Simulation summary

HSE06 gives IrLaSbO6 (No. 149) a magnetization M of 0.11 μ_B/atom.
r2SCAN predicts that Ba3Si2B6O16 (No. 2) has a magnetization M of 0.00 μ_B/atom.
r2SCAN+U predicts that MoGdO4 (No. 141) has a magnetization M of 0.00 μ_B/atom.
r2SCAN+rVV10 predicts that Sn3CuTi5 (No. 193) has a magnetization M of 0.26 μ_B/atom.
HSE06+D3 gives schreibersite (Fe3P) a magnetization M of 2.01 μ_B/atom. Experiment gives it a saturation moment per atom of 1.35 μB.
r2SCAN predicts that V3CP (No. 63) has a magnetization M of 0.00 μ_B/atom.
r2SCAN predicts that Ni3CdB2 (C2/m) has a magnetization M of 0.00 μ_B/atom.
r2SCAN gives MoLi2Te3 (No. 8) (remark: the magnetic order is undecided) a magnetization M of 0.05 μ_B/atom.
r2SCANh gives FeCoO3 (No. 161) a magnetization M of 0.00 μ_B/atom.
r2SCAN gives PbSeO3 (No. 76) a magnetization M of 0.00 μ_B/atom.
LDA gives NiPtCo4Fe4 (No. 38) (external pressure of 5 GPa) a magnetization M of 1.56 μ_B/atom.
r2SCAN+rVV10 predicts that Pb7Sb2F20 (C2/m) has a magnetization M of 0.00 μ_B/atom.
HSE06 predicts that NbNiLiO4 (No. 91) has a magnetization M of 0.00 μ_B/atom.
r2SCAN predicts that CoUGe (No. 62) has a magnetization M of 0.38 μ_B/atom. In experiments on it, the saturation moment per atom is 0.02333 μB (orthorhombic TiNiSi-type, 2 K, magnetization).
r2SCAN+U predicts that V6Cu7O19 (No. 2) has a magnetization M of 0.00 μ_B/atom.
r2SCAN predicts that NiSi3 (No. 63) has a magnetization M of 0.00 μ_B/atom.